Computed values

crystal, space group, case, lab value, theory, remark, static relative permittivity
ordered Zn0.25Cd0.75S, "P-43m, #215", -, -, GGA-PBEsol, doubtful, 9.7
ordered Ge0.5Si0.5, "P-6m2, #187", -, -, r²SCAN, -, 12.8
MgGeO3 ilmenite, -, -, "MgGeO3 (Pbca): static permittivity 6.8 (polycrystal, microwave dielectric measurement)", r²SCAN, -, 10.2
cesium rhenium chloride (Cs2ReCl6), "Fm-3m, #225", -, -, r²SCAN+rVV10 and HSE06, -, 5.0
Li2CdGeO4, "Pmn21, #31", -, -, r²SCAN, -, 7.2
potassium nickel sulfide (K2Ni3S4), "Fddd, #70", -, -, r²SCAN, -, 9.6
silver zinc indium telluride (AgZn2InTe4), "I-42m, #121", -, -, r²SCAN and r²SCAN+rVV10, -, 11.2
CdZn3Te4, R3m, "+4.5% uniaxial strain along [11-20], other dimensions held", -, GGA-PBEsol, doubtful, 12.7
ZnAlAsS, R3m, -, -, r²SCAN, -, 9.8
mercury gallium aluminum selenide (HgGaAlSe4), "I-4, #82", -, -, r²SCANh, -, 11.3
cadmium oxide (CdO), "P63/mmc, #194", -, "CdO (cubic, Fm-3m): static permittivity 21.9", r²SCAN, -, 13.2
zinc arsenide (ZnAs2), "I4122, #98", -, ZnAs2 (P21/c): static permittivity 15, r²SCAN, -, 19.9
ZnGa2Se2S2, "P1, #1", -, -, r²SCAN, -, 9.2
BaPb3O4, I4mm, -, -, GGA-PBEsol, doubtful: it relaxed to a cell whose proportions differ from the given one's by over 8%, 17.6
CsAs4F13, I-4, -, -, r²SCAN, -, 9.8
Ga2AlBP4, "Amm2, #38", "-4.5% uniaxial strain along [010], other dimensions held", -, GGA-PBEsol, doubtful, 12.0
calcium magnesium chromium nitride (Ca2MgCrN4), "Pmn21, #31", -, -, r²SCAN, -, 12.3
AgAlGeSe4, "I-4, #82", -, -, GGA-PBEsol, -, 11.2
scheelite-type YVO4, I41/a, -2% biaxial strain in the (100) plane, "unstrained YVO4 (I41/amd): static permittivity 11.03 (polycrystal, microwave TE01δ resonator)", GGA-PBEsol, -, 16.5
barium gadolinium copper telluride (BaGdCuTe3), "Cmcm, #63", -, -, r²SCAN+rVV10 and PBEsol, -, 17.2